Simulation summary

Crystal; Space group; System; measured; Functional; Result
Y₃Zr₃CuTe₂; P6̄2m; -; -; r2SCAN; "Y 4d contribution to N(EF) in states per eV per Y atom 0.79; Zr 4d contribution to N(EF) in states per eV per Zr atom 1.16; Cu 3d contribution to N(EF) in states per eV per Cu atom 0.30; Te 5s contribution to N(EF) in states per eV per Te atom 0.006; Te 5p contribution to N(EF) in states per eV per Te atom 0.047"
FePtPd₂Ni₄; Pmmm; neutral Pt-on-Pd antisite defect, calculated in a cell of 32 atoms; -; PBEsol; "N(E) within ~0.4 eV of EF 1.210 states/eV per atom; spin polarization around the Fermi energy -39.90 %; total magnetization of the cell 25.59 μ_B; highest spin moment of any atom 3.010 μ_B"
La₂Cr₃O₁₂; Fddd; -; -; r2SCAN; heat capacity per unit mass at constant volume and 298 K 0.495 J/g·K
Bi(HSeO3)(SeO3); Cc; -; -; r2SCAN + SOC; spin splitting of the valence band 2 meV
AgAlₓGa₁₋ₓSe₂ (x = 0.75); I4̄2d; random-alloy phase; -; HSE06; "theoretical band gap in the presence of spin-orbit coupling 2.01 eV; theoretical Eg bowing factor 0.22 eV"
ferroelectric LiTaO3; R3c; -; band gap = 4.8 eV (powder, UV-vis diffuse reflectance); HSE06; theoretical band gap 4.9 eV
CaFe10O16; C2221; -; -; r2SCAN+U; "shear modulus of elasticity 69 GPa; E-modulus 183 GPa"
Ba₃SSe₂; P3̄m1; -; -; PBEsol; electron effective mass 0.41 m_0
CuScSnS₃; P2₁/m; -; -; r2SCAN shifted to the HSE06 gap; "refractive index in the long-wavelength limit 3.06; ion-clamped dielectric constant 9.39; RI at 589 nm 3.53; long-wavelength Δn 0.278; Δn(589 nm) 0.534; energy at which direct absorption first reaches 1 per micrometre 2.25 eV"
Ba₂Pd₂Au; C2/m; -; -; r2SCAN; "CIE L* 69; a* 1; b* value -2; C* 2"
NiPd5Au4; P4/mmm; -; -; r2SCAN; electronic density of states N(EF) with SO coupling 0.55 per eV per atom
Ti₄N₅; C2/m; -; -; r2SCAN; net spin moment 0.0 μ_B/atom